Calculated properties

We ran DFT (r2SCAN) on MoN (space group P63/mmc) and found that its magnetic moment is 0.00 μB per atom.
We ran DFT (r2SCAN) on BaSr4O5 (space group R-3m) and found that its magnetic moment is 0.00 μB per atom.
When Cs2Pt3Ge4 (space group I4/mmm) is calculated with r2SCAN+rVV10, the magnetic moment is 0.00 μB per atom.
When SrCa2WN4 (space group Pbca) is calculated with DFT (r2SCAN), the magnetic moment is 0.00 μB per atom.
We ran DFT (r2SCAN) on LiNbIr6 (space group P-6m2) and found that its magnetic moment is 0.00 μB per atom.
When UIr2Si2 (space group P4/nmm) is calculated with DFT-LDA (remark: not the ground state), the magnetic moment is 0.17 μB per atom.
We ran r2SCAN+rVV10 on CdAl4As4Se (space group R3m) and found that its magnetic moment is 0.00 μB per atom.
When PdSbSe (space group P2_13) is calculated with optB86b-vdW, the magnetic moment is 0.00 μB per atom.
When MnNiZn2 (space group I4/mmm) is calculated with DFT (r2SCAN), the magnetic moment is 1.00 μB per atom.
We ran BEEF-vdW on Y4NbV3Si4 (space group I-42m) and found that its magnetic moment is 0.06 μB per atom.
When La2Fe3Si5 (space group Ibam) is calculated with DFT (r2SCAN), the magnetic moment is 0.00 μB per atom.
We ran r2SCAN+U on MnAlF7 (space group Pmmn) and found that its magnetic moment is 0.00 μB per atom.
We ran r2SCAN+U on CrSb3(PO4)6 (space group R3) (remark: the magnetic order is undecided) and found that its magnetic moment is 0.09 μB per atom.
When RaSrCaFeSe6 (space group F-43m) is calculated with PBEsol+U, the magnetic moment is 0.37 μB per atom.
When CuFeO2 (space group I-4m2) is calculated with hybrid DFT (HSE06), the magnetic moment is 0.00 μB per atom. Experimentally, CuFeO2 (delafossite, rhombohedral, R-3m) has a saturation moment per atom of 1.25 μB (powder, in a saturating field, 8 K, pulsed-field magnetization).
We ran DFT (r2SCAN) on La2Co9Al (space group Cmmm) and found that its magnetic moment is 1.13 μB per atom.
When VOBr (space group Pmmn) is calculated with r2SCAN+D3(BJ)-ATM, the magnetic moment is 0.67 μB per atom.
When ScZr2Zn9 (space group R-3m) is calculated with DFT (r2SCAN), the magnetic moment is 0.18 μB per atom.
We ran DFT (r2SCAN) on La3Y2Ge3 (space group P6_3/mcm) and found that its magnetic moment is 0.31 μB per atom.
We ran DFT (r2SCAN) on Ba4AgGe (space group C2/c) and found that its magnetic moment is 0.03 μB per atom.
We ran hybrid DFT (HSE06) on FeNi3 (space group I4/mmm) (on the lattice of FePd3) and found that its magnetic moment is 1.47 μB per atom. Measurements on unstrained Fe0.25Ni0.75 (Pm-3m) find a saturation moment per atom of 1.22 μB (single crystal, 300 K, atomically ordered, volume magnetization).
When Cs2BeGeTe4 (space group Fddd) is calculated with r2SCAN+rVV10, the magnetic moment is 0.00 μB per atom.
We ran r2SCAN+rVV10 on Au3Sn4SiP6 (space group I-42m) and found that its magnetic moment is 0.00 μB per atom.
We ran r2SCAN+rVV10 on AgGaSi2P4 (space group I-4) and found that its magnetic moment is 0.00 μB per atom.
We ran DFT (r2SCAN) on MgCoGe2O6 (space group C2/c) and found that its magnetic moment is 0.00 μB per atom.
We ran DFT (r2SCAN) on Rb2HfIrO6 (space group Fm-3m) and found that its magnetic moment is 0.00 μB per atom.
When CuAl2O4 (space group Cm) is calculated with DFT (r2SCAN), the magnetic moment is 0.14 μB per atom.
We ran r2SCAN+rVV10 on CuRhTe (space group Pnma) and found that its magnetic moment is 0.00 μB per atom.
When Ti27CuP16 (space group Cm) is calculated with DFT (r2SCAN), the magnetic moment is 0.03 μB per atom.
We ran PBEsol+U on MnHgI2 (space group C2/m) and found that its magnetic moment is 0.00 μB per atom.
We ran DFT (r2SCAN) on CrRhPt (space group I4mm) and found that its magnetic moment is 0.00 μB per atom.
We ran hybrid DFT (HSE06) on HfTaV2O6 (space group R3) (remark: not the ground state) and found that its magnetic moment is 0.50 μB per atom.